First-principles data

Formula & Space group & Case & Theory & Remark & Result & experimental value \\
\hline
As1 N2 U2 & #164 & - & r2SCAN meta-GGA & - & U local moment 1.31 μB; As local moment -0.15 μB; N local moment -0.12 μB & ordered moment = 1.6 μB (for U, 4 K, neutron diffraction) \\
SrCuGe3 & I4mm & - & r²SCAN+rVV10 & - & formation energy -0.36 eV per atom & - \\
C$_{20}$H$_{18}$N$_{4}$O$_{15}$P$_{2}$V$_{4}$ & #2 & - & HSE06 hybrid DFT & - & calculated monolayer bandgap E$_{g}$ 2.81 eV & - \\
C2 Cl1 Cs1 N2 Ni1 & #139 & Cu atom occupying a Ni lattice site (next to 4 C), 1 out of 4 & r2SCAN meta-GGA & - & largest on-site spin moment 1.647 μB & - \\
Ag3 Te1 & #221 & neutral Ag vacancy, in the silver-rich limit, using a cell of 32 atoms & HSE06 hybrid DFT & doubtful: it includes the strain energy of another functional's geometry & defect formation enthalpy ΔH$_{f}$ 0.10 eV & - \\
TiN/InP(110) & - & - & r2SCAN meta-GGA & - & specific interfacial energy 1.97 J/m² & - \\
C$_{9}$H$_{11}$ClCuN$_{6}$ & #31 & - & r²SCAN+rVV10 & - & energy above the hull (EAH) 191 meV atom⁻¹; cohesive energy of the solid 4.71 eV per atom; mass per unit volume 1.74 g/cm^3 & - \\
Ga1 In2 Zn1 & #160 & - & r2SCAN meta-GGA & - & elastic stiffness C11 65.8 GPa; elastic stiffness C12 44.4 GPa; elastic stiffness C13 35.4 GPa; elastic stiffness C33 46.5 GPa; elastic stiffness C44 8.7 GPa; elastic stiffness C14 -0.4 GPa & - \\
amorphous Sb21In20Ge6Se53 & - & - & r²SCAN+rVV10 & a learned potential made the glass & harmonic heat capacity at 100 K 0.201 J g⁻¹ K⁻¹; harmonic heat capacity at 150 K 0.231 J g⁻¹ K⁻¹; harmonic heat capacity at 200 K 0.244 J g⁻¹ K⁻¹; harmonic heat capacity at 250 K 0.250 J g⁻¹ K⁻¹; harmonic heat capacity at room temperature 0.254 J g⁻¹ K⁻¹; harmonic heat capacity at 400 K 0.258 J g⁻¹ K⁻¹ & - \\
K4HfS4 & P-1 & - & r²SCAN+rVV10 & - & energy above the hull (EAH) 0.0 meV atom⁻¹; cohesive energy of the solid 4.13 eV per atom; mass per unit volume 2.72 g/cm^3; E$_{form}$ (SOC) -1.612 eV per atom & - \\
CaSiTeO6 & P-6c2 & +4.5% uniaxial strain along [0001] & revM06 & - & calculated E$_{g}$ 7.51 eV & - \\
Cr1 O8 P2 Sn1 & #11 & - & r²SCAN+U & - & elastic stiffness C11 99.6 GPa; elastic stiffness C12 12.6 GPa; elastic stiffness C13 30.2 GPa; elastic stiffness C22 121 GPa; elastic stiffness C23 -15.5 GPa; elastic stiffness C33 111 GPa & - \\